Simulation summary

Task: estimate the DFT (r2SCAN) result for In5Pd3Ca2 (Cmc21).
Answer: mean atoms-in-molecules (AIM) basin volume for Ca 14.2 Å^3, mean atoms-in-molecules (AIM) basin volume for Pd 24.6 Å^3 and mean atoms-in-molecules (AIM) basin volume for In 23.6 Å^3

Q: What does DFT (r2SCAN) give for Mg4P6N12S (211) (I-43m) (top layer half a layer of N, then N)?
A: The electron work function is 5.6 eV.

Q: What does r2SCAN with HSE06 band edges give for AlGaN2(0001) with a ScGa overlayer (remark: this method failed its lab check)?
A: The barrier height Φ_Bn is 0.89 eV and the barrier height Φ_Bp is 3.29 eV.

Task: estimate the DFT (r2SCAN) result for In3Pt2La (P6/mmm).
Answer: heat of formation -0.7 eV per atom

Q: What does DFT (r2SCAN) give for Cu10LaCa (Pmmm)?
A: The unscreened Drude ħω_p is 4.67 eV, the minimum Drude plasma frequency over polarization directions is 3.57 eV, the lowest plasmon excitation energy is 8.04 eV, the plasmonic figure of merit −ε′/ε″ at 633 nm is 0.87, the fraction of incident sunlight absorbed by an opaque specimen is 29 % and the fraction of daylight transmitted by a 10-nm-thick film is 39 %.

In the lab, La2O6S (C2/c) shows a band gap of 5.3 eV (monoclinic).
Task: estimate the hybrid DFT (HSE06) result for La2O6S (C2/c).
Answer: theoretical E_gap 6.8 eV

Q: What does a model fitted to full electron-phonon transport (PBEsol, on bands fitted to HSE06's) give for zinc-blende InP (F-43m)?
A: The n-type PF_max (averaged over directions, model fitted to full electron-phonon matrix elements) is 16 μW/(cm K²).

Q: What does DFT (r2SCAN) give for AgPd9Fe2 (P4/mmm)?
A: The J_s is 0.63 T and the spin polarization at E_F is -52 %.

Q: What does r2SCAN+rVV10 give for amorphous Ge37Sb14Te39Se10 (remark: a learned potential made the glass)?
A: The mass per unit volume is 5.54 g/cm^3.

Q: What does DFT (r2SCAN) give for PdIr4Sc5 (P4/mmm)?
A: The theoretical density is 10.78 g/cm^3, the mean nearest-neighbor separation is 2.784 Å, the unit-cell edge length a is 3.174 Å, the c-axis length is 16.82 Å and the Ir-site bond length averaged over the 8 nearest neighbours is 2.786 Å.

Task: estimate the DFT (r2SCAN) result for Li3Mn2TaS6 (C2/m).
Answer: magnetization M 0.0 μ_B/atom

Task: estimate the PET-OMat-S (machine-learned potential) result for RhWTi2 (P4/mmm).
Answer: lowest ω_opt(Γ) (< 0 if imaginary) 129.3 cm^-1

Q: What does WC give for SnSrS2 (Pmn21)?
A: The average volume per atom is 26 Å³ per atom.

Q: What does r2SCAN+rVV10 give for PbTe2 (Pa-3)?
A: The heat of formation is -0.3 eV per atom.

Task: estimate the AM05 result for ZnCoSi (P21/m).
Answer: D(E) averaged from about 0.2 eV below to about 0.2 eV above E_F 0.451 states/eV per atom

Experiment gives Zn3MgO4 (alloy, P63mc) a band gap of 3.83 eV (film, optical absorption).
Task: estimate the TPSS result for Zn3MgO4 (P-4m2).
Answer: theoretical E_gap 1.2 eV

Q: What does DFT (r2SCAN) give for GaIn3Pd4Ba2 (P-4m2)?
A: The average volume per atom is 24 Å³ per atom.

Q: What does MACE-MPA-0 (machine-learned potential) give for Ga4Ca2Na (Immm) (-2.25% biaxial strain parallel to (100)) (remark: doubtful: it relaxed to a cell whose proportions differ from the given one's by over 8%)?
A: The average volume per atom is 24 Å³ per atom.

Task: estimate the hybrid DFT (HSE06) result for Ru4MnBa10O20 (I4/mmm).
Answer: largest absolute integrated magnetization in any Mn atomic sphere 3.10 μ_B, largest absolute integrated magnetization in any Ru atomic sphere 1.28 μ_B and largest absolute integrated magnetization in any O atomic sphere 0.18 μ_B

Task: estimate the r2SCAN+rVV10 result for amorphous Ga19Ge14Te67 (remark: a learned potential made the glass).
Answer: harmonic phonon specific heat at 100 K 0.179 J g⁻¹ K⁻¹, harmonic phonon specific heat at 150 K 0.203 J g⁻¹ K⁻¹, harmonic phonon specific heat at 200 K 0.213 J g⁻¹ K⁻¹, harmonic phonon specific heat at 250 K 0.219 J g⁻¹ K⁻¹, harmonic phonon specific heat at 300 K 0.222 J g⁻¹ K⁻¹ and harmonic phonon specific heat at 400 K 0.225 J g⁻¹ K⁻¹

Task: estimate the DFT (r2SCAN) result for pyrochlore Hf2La2O7 (Fd-3m).
Answer: largest eigenvalue of κ_lat (r2SCAN, phonon BTE, T = 300 K) 2.92 W m⁻¹ K⁻¹ and lattice heat conductivity over linear thermal expansivity (λ_lat/α) at 300 K with the r2SCAN functional 0.32 MW/m

Task: estimate the DFT (r2SCAN) result for Nb4CaO11 (P6322).
Answer: average QTAIM charge of Ca 1.67 e, average QTAIM charge of Nb 2.92 e and average QTAIM charge of O -1.21 e

Q: What does DFT (r2SCAN) give for Ru3Mg2La5 (I213)?
A: The Poisson's ratio ν is 0.39, the theoretical density is 6.81 g/cm^3, the bulk modulus under hydrostatic loading is 55.9 GPa and the longitudinal sound velocity v_L is 3.27 km/s.

Task: estimate the DFT (r2SCAN) result for Cu2GdO4 (C2/c).
Answer: maximum magnetic moment on an individual atom 6.89 μ_B, J_s 0.00 T and energy by which FM order is favored over the best competing order -2 meV per magnetic atom